According to GGA-PBEsol, Zr₄GaSnC₂ (P6̄m2, #187) (remark: without LO-TO splitting) has a top zone-centre optical mode of 577 1/cm.
According to r2SCAN meta-GGA, La3Au4Ge4 (C2/m) has a C_abs/V of a small sphere in water (400–700 nm) of 15 μm²/μm³ and a C_abs/V of a small sphere in water (700–1350 nm) of 6.0 μm²/μm³.
According to r2SCAN meta-GGA, TiSnBi (Fddd) has a Bi 6s orbital occupancy per atom of 1.8, a centre of gravity of the occupied Bi 6s states with respect to the Fermi energy of -11.22 eV, a Bi 6p orbital occupancy per atom of 3.2 and a centre of gravity of the occupied Bi 6p states with respect to the Fermi energy of -3.12 eV.
According to r²SCAN+U, MgMn₂Ge₄O₁₂ (C2, #5) has a magnetic polarization J of 0.41 T.
According to r2SCAN meta-GGA, Na2PtC2 (P-3m1) has an average partial charge on sodium by Bader partitioning of 0.85 e, an average partial charge on platinum by Bader partitioning of -0.40 e and an average partial charge on carbon by Bader partitioning of -0.64 e.
At the HSE06 hybrid DFT level, BiNiO3 (P-1) shows a calculated minimum direct band gap of 1.83 eV and a calculated fundamental gap including spin–orbit effects of 1.53 eV. Experiment gives it a band gap of 1.1 eV (triclinic distorted perovskite, powder, soft X-ray emission and absorption).
At the r²SCAN+U level, perovskite NaVF₃ shows a second-order elastic constant C11 of 134 GPa, a second-order elastic constant C12 of 42.5 GPa, a second-order elastic constant C13 of 67.8 GPa, a second-order elastic constant C22 of 124 GPa, a second-order elastic constant C23 of 39.1 GPa and a second-order elastic constant C33 of 102 GPa.
At the v2-sregTM level, the (10-10) surface of PdNi5 (P-62m) (15.1 Å film) shows a DOS within ~0.2 eV of E_F of 1.539 states/eV per atom, a near-E_F spin polarization of -83.64 % and a largest local spin magnetic moment μ_spin of 0.880 Bohr magnetons.
At the HSE06 hybrid DFT level, IrAsP (P21/c) shows a calculated E_gap of 1.33 eV.
At the HSE06 hybrid DFT level, wurtzite-derived beryllium silicon nitride shows a smallest vertical energy difference, up to 5 eV, between the electron band and the next band near the conduction band edge in HSE06 of 0.27 eV.
According to r2SCAN meta-GGA, pyrochlore calcium pyroantimonate has a modulus of elasticity in shear of 105 GPa and a Young's modulus E of 259 GPa.
At the r2SCAN meta-GGA level, LaMgSi₂ (I4₁/amd, #141) shows a ρ(300 K) of 28.0 μΩ cm.
According to r2SCAN meta-GGA, HfCo5 (F-43m) has a calculated E_gap of 0.00 eV.
At the r²SCAN+rVV10 level, bixbyite-structured In₂O₃ (110) with a Pd (111) overlayer (remark: this method failed a lab check: a work of adhesion's change between two substrates) shows a work of separation (WoS) of 1.77 J m-2, a work of adhesion W_ad (at most 2γ_metal) of 1.77 J m-2 and a wetting angle θ of 94 °.
According to r²SCAN+SOC, ordered ZnTe₀.₅Se₀.₅ (R3m, #160) (remark: The undoped crystal's own electrons and holes change the coefficient by 10 μV/K or more up to 10¹⁸ per cm³ at 900 K, and the second set's often at heavier doping and lower temperature too. Those values hang on the gap, and on giving electrons and holes the same relaxation time. r2SCAN usually makes a gap too narrow. HSE06 gives these bands a gap of 1.26 eV) has a Seebeck coefficient along a at zero doping and T = 600 K of -186 μV K⁻¹, a Seebeck coefficient along a at zero doping and T = 900 K of -150 μV K⁻¹, a thermoelectric power of the undoped crystal parallel to the c axis at 600 K of -697 μV K⁻¹ and a thermoelectric power of the undoped crystal parallel to the c axis at 900 K of -494 μV K⁻¹.
According to MACE-MPA-0 (machine-learned potential), Ti₅Al₂CN₂ (R3̄m, #166) (remark: without LO-TO splitting) has a top zone-centre optical mode of 590 1/cm.